Calculated properties

## spinel Cr₂ZnSe₄, r2SCAN-optimized structure
r²SCAN with its own U and V results
spin moment of Cr: 3.27 μB
experiment: ordered moment 3.04 μB (for Cr, at 1.5 K, by neutron diffraction, on a powder)

## cadmium selenochromite spinel
revPBE+D3 results
remark: D3 may have made this false
spin moment of Cr: 2.81 μB

## Cr3Si (Pm-3n)
RPBE results
spin moment of Cr: 0.00 μB

## chromium gallium carbide (P6₃/mmc)
r²SCAN+rVV10 results
spin moment of Cr: 1.81 μB

## chromium aluminium carbide MAX phase
r²SCAN+D3 results
spin moment of Cr: 1.27 μB
spin moment of C: 0.09 μB

## Cu3Au-type Pt₃Cr
r²SCAN results
spin moment of Cr: 3.25 μB
spin moment of Pt: 0.00 μB
experiment: ordered moment 2.22 μB (for Cr, 300 K, ordered alloy), ordered moment 0.27 μB (Cu3Au type, for Pt, ordered state)